## pentavanadium trisilicide (No. 140)
revTPSS results
mean atomic volume: 12.7 A^3/atom
measured: volume = 13.21 Å³/atom (diffraction)

## Al3In3P5Sb (No. 156)
GFN1-xTB (tight binding) results
mean atomic volume: 24.2 A^3/atom

## AuMg2Ge (No. 123)
r2SCAN results
mean atomic volume: 18.3 A^3/atom

## Hf2TiNi4Ge4 (Immm), -0.8% uniaxial strain along [010]
HSE06 results
mean atomic volume: 14.3 A^3/atom

## β-BiFeO3 (Pnma), at 6 GPa
PBEsol results
remark: not the ground state; doubtful
mean atomic volume: 10.9 A^3/atom
measured: BiFeO3 (R3c) at ambient pressure: volume = 12.48 Å³/atom (diffraction)

## SnN2H4F2 (No. 12)
r²SCAN+rVV10 results
mean atomic volume: 9.2 A^3/atom
measured: volume = 9.46 Å³/atom (293 K, diffraction)

## PtV3B4 (No. 47), -1.5% equibiaxial strain in (001)
PET-OMAD-S (machine-learned potential) results
mean atomic volume: 9.1 A^3/atom

## scandium borate (No. 15)
r2SCAN results
mean atomic volume: 10.4 A^3/atom
measured: ScBO3 (R-3c): volume = 9.93 Å³/atom (diffraction)

## Sr3BiO (Pm-3m)
PET-OMAD-S (machine-learned potential) results
mean atomic volume: 26.9 A^3/atom

## RuMoNbTi (No. 216)
BEEF-vdW results
mean atomic volume: 15.8 A^3/atom

## GaCo4Fe3 (No. 123)
PBEsol results
mean atomic volume: 11.1 A^3/atom

## Ni4Co3Fe3 (No. 156)
EAM (force field) results
mean atomic volume: 11.2 A^3/atom